Calculations on IrScLi₂O₆ in P2₁/c, No. 14 with r2SCAN yield an E_coh (SOC) of 4.94 eV atom⁻¹. Calculations on GaPtMg in P-6m2, No. 187 with revTPSS (remark: doubtful: the cell isn't fully relaxed) yield a calculated band gap of 0.00 eV. Calculations on GaNiZr₄ in I422, No. 97 with r2SCAN yield an avg. Bader charge (Zr) of 0.72 e, an avg. Bader charge (Ni) of -1.40 e and an avg. Bader charge (Ga) of -1.47 e. With HSE06, we obtain for Ca3CeTi4O12 in Pm a calculated band gap of 0.00 eV. With r2SCAN, we obtain for wurtzite CdSe in P63mc (-2% biaxial strain in the (10-10) plane) a cell volume per atom of 28.4 Å³ per atom. When unstrained CdSe (P63mc) is measured, the volume is 28.05 Å³/atom (diffraction). With r²SCAN with hybrid band edges, we obtain for GaN covered by B₀.₉Nb₀.₁O₁.₆ (remark: a learned potential made the glass) a hole injection barrier of 2.28 eV. Calculations on Cr₄MnMgSe₈ in F-43m, No. 216 with r2SCAN yield a cell volume per atom of 21.8 Å³ per atom. With r2SCAN, we obtain for orthorhombic NiGe a one-dimensional r.m.s. amplitude of vibration of nickel atoms at 0 K of 0.041 angstrom and a one-dimensional r.m.s. amplitude of vibration of germanium atoms at 0 K of 0.039 angstrom. Calculations on W₂NbB₄ in Immm, No. 71 with r2SCAN yield a modulus of elasticity in shear of 220 GPa and a Young's modulus of 542 GPa. With r²SCAN+U, we obtain for Cr₂Sr₃O₈ in P1, No. 1 a 300 K effective density of valence-band states NV of 2.1e+20 cm^-3, a separation of the two highest valence bands in the VBM spin channel of 0.13 eV and an energy distance to the opposite-spin VBM of 2.31 eV. Calculations on MoAl in C2/m, No. 12 with SCAN+rVV10 yield a cell volume per atom of 15.1 Å³ per atom. With HSE06, we obtain for C₁₂H₈N₆ in P2₁/c, No. 14 a calculated band gap of 2.85 eV. Calculations on Ni₇Ti in P-6m2, No. 187 (lattice parameters set to VNi₇ values) with r2SCAN (remark: doubtful) yield a bulk modulus of 244 GPa. With r2SCAN, we obtain for the P 2p core level of beta-ZnP2 in P21/c (reference: CoP, in space group 62) a core-level-to-VBM binding energy difference of 129.06 eV, a chemical shift of the core level of -0.44 eV, a core-level shift in the initial-state approximation of -1.03 eV and a core-level shift due to final-state effects of 0.59 eV. Calculations on SnCs₂F₄ in Cmcm, No. 63 with r2SCAN yield a formation enthalpy of -2.75 eV atom⁻¹. Calculations on SnS in Amm2 with r²SCAN+rVV10 yield a N(EF) of 0.041 per eV per atom.